Simulation summary

TlMnTe2 in I-4m2; r2SCAN; total magnetic moment per atom 1.00 μB/atom
K2AgBi intermetallic in Cmcm, #63, start: HSE06; G0W0@HSE06; minimum direct energy gap Eg from HSE06-based G₀W₀ 2.09 eV; G0W0 offset of the lowest direct gap above the band gap (HSE06 starting point) 0.28 eV
C in Al17Ga28In3N48; HSE (32% exact exchange) with Kumagai-Oba charge correction; (+/−) level depth 0.380 eV; U (correlation energy) 0.599 eV; energy for optical ionization 1.45 eV
hexagonal perovskite Ba5Ta4O15; r2SCANh; formation energy from the elements -3.33 eV/atom
Ag2Cd intermetallic in R-3m, #166; PBEsol; phonon contribution to the basal-plane electrical resistivity at 300 K 4.025 micro-ohm cm; phonon-limited electrical resistivity ρc at 300 K 3.333 micro-ohm cm; λe-ph 0.226; electron mean free path λ (300 K) 28.46 nm
BaZrN2 (barium zirconium nitride) in P4/nmm, #129; HSE06; calculated bandgap energy 2.04 eV [experiment: band gap = 1.97 eV (polycrystal, optical absorption edge)]
In2GaS3 (indium gallium sulfide) in Cm, #8; HSE06; mean atomic volume 27.7 Å³ per atom
LiMgPt2 intermetallic in Fm-3m, #225; r2SCAN; mean atomic volume 14.1 Å³ per atom
RbNbB6O12 in R-3c, #167; HSE06; calculated bandgap energy 5.72 eV
ordered Rb0.5K0.5Cl in P4/mmm, #123, (3+3) SL; PBE; bulk elastic modulus 18 GPa [experiment: Rb0.5K0.5Cl (alloy, rock salt, Fm-3m): bulk modulus = 16.9 GPa (300 K, adiabatic, from single-crystal constants, resonance)]
Hg3GeO2F6 in P-3m1, #164; r2SCAN+rVV10; crystal density 7.10 g/cm3; ΔE vs. competing phases -47 meV atom⁻¹; crystal binding energy relative to isolated atoms 3.21 eV/atom
W4CoC2P2 in P-4m2, #115; r2SCAN; crystal density 13.41 g/cm3; ΔE vs. competing phases 195 meV atom⁻¹; crystal binding energy relative to isolated atoms 6.61 eV/atom; DOS at the Fermi level 0.25 per eV per atom
Hf6FeGa2 intermetallic in P-62m, #189; PBEsol; density of states N(E) averaged over approximately EF ± 0.4 eV 0.986 states/eV per atom
TiFe7 in Im-3m; r2SCAN; total magnetic moment per atom 1.93 μB/atom
β-Ag2Te; r2SCAN+rVV10; mean atomic volume 22.5 Å³ per atom [experiment: volume = 22.58 Å³/atom (295 K, diffraction)]
Na3Ni11Co3O28 (sodium nickel cobalt oxide) in P1, #1; r2SCAN+rVV10; calculated bandgap energy 0.15 eV